Simulation summary

DFT-r2SCAN run on Pd12InSn3 (space group P4/mmm) finished: electrons per atom (filled shells, Sn 5s) = 1.4, band centre from the Fermi level (filled shells, Sn 5s) = -7.48 eV, electrons per atom (filled shells, Sn 5p) = 2.4, band centre from the Fermi level (filled shells, Sn 5p) = -4.17 eV
r²SCAN with HSE06 band edges run on Si(001)/Mg interface finished: electron barrier = 0.24 eV, hole barrier = 0.88 eV [measured: Mg on Si: Schottky barrier for electrons = 0.4 eV (300 K), Schottky barrier for holes = 0.56 eV (single crystal, (111) face, p-type, C-V)]
r²SCAN+rVV10 run on C12H16AuS8 (space group P1, No. 1) finished: volume = 11.8 Å³/atom [measured: volume = 12.58 Å³/atom (293 K, diffraction)]
DFT-r2SCAN run on Li7IrO6 (space group R3) finished: electron mass (in the ab plane) = 34 m_e, electron mass (along c) = 26 m_e
DFT-r2SCAN run on calcium lanthanum germanide (Ca2LaGe4) (space group Immm, No. 71) finished: volume = 24.2 Å³/atom
r²SCAN with HSE06 band edges run on 4H-SiC (space group P63mc, No. 186), Bi replacing C (BiC), 2b site (1/3, 2/3, 0.44) finished: emission width at 300 K (hole capture at charge 0) = 0.31 eV
DFT-r2SCAN run on intermetallic CaRh (space group Cmcm, No. 63) finished: Neel temperature = 68 K, mean field temperature = 142 K, Curie Weiss temperature = 116 K
DFT-HSE06 run on tantalum vanadium sulfide (Ta2VS6) (space group Cm, No. 8) finished: calculated band gap = 1.05 eV
r²SCAN with spin–orbit coupling run on γ-TeO2 (space group P212121), electrons finished: highest power factor over relaxation time (300 K) = 8.4 ×10¹⁰ W/(m K² s), highest power factor over relaxation time (600 K) = 23 ×10¹⁰ W/(m K² s), highest power factor over relaxation time (900 K) = 35 ×10¹⁰ W/(m K² s)
DFT-r2SCAN run on hafnium molybdenum germanide (Hf9Mo4Ge) (space group P63/mmc, No. 194) finished: magnetic moment = 0.00 μB/atom
DFT-r2SCAN run on sulvanite-type NbCu3S4, temperature: 300 K finished: median free path (heat carriers) = 52 nm, median speed (heat carriers) = 2.2 km/s, median lifetime (heat carriers) = 19 ps
r²SCAN+U shifted to the HSE06 gap run on Na4Mn2P2O7F6 (space group P2/c, No. 13) finished: refractive index at long wavelengths = 1.56, electronic permittivity = 2.43, refractive index at 589 nm = 1.58, birefringence at long wavelengths = 0.066, birefringence at 589 nm = 0.078, Abbe number = 43
DFT-r2SCAN run on intermetallic Hg2Ag3 (space group C2/m, No. 12), with the lattice vectors of Au2Ag3 finished: mean distance to the nearest neighbour = 2.851 Å, mean distance from the Hg site to its 12 nearest neighbours = 2.913 Å
DFT-r2SCAN run on platinum zinc telluride (Pt5ZnTe) (space group P4/mmm, No. 123) finished: field gradient Vzz (Zn) = -0.50 ×10²¹ V/m², field gradient's asymmetry (Zn) = 0.00, quadrupole coupling size (Zn) = 1.48 MHz, highest NQR line (Zn) = 0.443 MHz, field gradient's asymmetry (Te) = 0.00
r²SCAN with HSE06 band edges run on orthorhombic perovskite InBiO3 (space group Pna21, No. 33), interstitial In (In(i)) (remark: further charges may be stable) finished: zero phonon line (hole capture at charge +1) = 2.34 eV, relaxation energy (hole capture at charge +1) = 0.76 eV, mean phonon energy (hole capture at charge +1) = 51 meV, lower bound on the Huang Rhys factor (hole capture at charge +1) = 14.9, classical barrier to nonradiative capture (hole capture at charge +1) = 0.81 eV, emission peak if radiative (hole capture at charge +1) = 1.57 eV
DFT-r2SCAN run on lead neptunium fluoride (PbNpF6) (space group Fm-3m, No. 225) finished: nearest neighbours (Np–F) = 2.17 Å, nearest neighbours (Pb–F) = 2.45 Å
DFT-r2SCAN run on LaScZnAl (space group F-43m) (remark: metallic, and in good metals electrons carry most of the heat) finished: bulk over shear modulus = 1.60, longitudinal sound speed = 4.78 km/s, transverse sound speed = 2.79 km/s, mean sound speed = 3.10 km/s, Debye temperature = 323 K, minimum lattice thermal conductivity = 0.71 W/(m K)
rVV10 run on copper gallium sulfide (CuGa2S4) (space group P-3m1, No. 164) (remark: without LO-TO splitting) finished: highest zone-center phonon = 408 cm-1
r²SCAN+rVV10 run on Sr4Ge2Bi5 (space group P2/m, No. 10) finished: nearest neighbours (Ge–Ge) = 2.51 Å, nearest neighbours (Ge–Bi) = 2.93 Å, nearest neighbours (Bi–Bi) = 3.22 Å, nearest neighbours (Sr–Ge) = 3.37 Å
HSE06 with r²SCAN's spin-orbit shift run on 2D heterostructure ZrS3/ZrNCl finished: calculated lower sheet's gap = 2.881 eV, calculated upper sheet's gap = 2.013 eV
r²SCAN+rVV10 run on SnHgAg2Te2S2 (space group P1, No. 1), spin polarisation off finished: formation energy = -0.20 eV/atom
r²SCAN+rVV10 run on C19H14Cl2N2O (space group P-1) finished: energy above hull = 275 meV/atom, cohesive energy = 5.18 eV/atom, density = 1.55 g/cm³
r²SCAN+U run on MnSrSeO6 (space group P312, No. 149) finished: Curie Weiss temperature = -6.2 K
DFT-r2SCAN run on Ce4Fe3B6 (space group R-3m) finished: largest atomic moment = 3.13 μB, magnetisation = 0.00 T, size of the spin polarisation at Fermi level = 0.00 %
DFT-r2SCAN run on monoclinic ZrO2, pair made of Ge replacing Zr and Sc replacing Zr (GeZr–ScZr) finished: lowest energy found relative to the nearest pair (charge -1, 4.56 Å apart) = 0.08 eV
DFT-HSE06 run on thorium hafnium oxide (ThHfO4) (space group P21/c, No. 14) finished: calculated band gap = 6.19 eV
DFT-r2SCAN run on intermetallic Pt2AuZn4 (space group Cmmm, No. 65) finished: interband ε2 (3 eV) = 9.8, interband ε2 (5 eV) = 6.2
r²SCAN+rVV10 run on PHSF2 (space group P21/c, No. 14) finished: shear modulus = 6.3 GPa, Young's modulus = 15.7 GPa, Poisson ratio = 0.24, density = 2.15 g/cm³, hydrostatic bulk modulus = 9.9 GPa, universal anisotropy index = 1.4
HSE06+D3 run on GaSbI6 (space group R-3) finished: calculated band gap = 2.62 eV
DFT-r2SCAN run on lithium niobium oxide (LiNb3O8) (space group Cmcm, No. 63) finished: field gradient Vzz (Li) = 0.36 ×10²¹ V/m², field gradient's asymmetry (Li) = 0.09, quadrupole coupling size (Li) = 0.345 MHz, highest NQR line (Li) = 0.173 MHz
DFT-r2SCAN run on tin arsenide (Sn3As4) (space group I-43d, No. 220) finished: density = 5.605 g/cm³, mean distance to the nearest neighbour = 2.649 Å, lattice constant a = 9.194 Å, mean distance from the Sn site to its 8 nearest neighbours = 3.294 Å
r²SCAN+U+rVV10 run on zirconium vanadium bromide (ZrVBr6) (space group P-31m, No. 162) finished: distance to the next valence band of its spin = 0.00 eV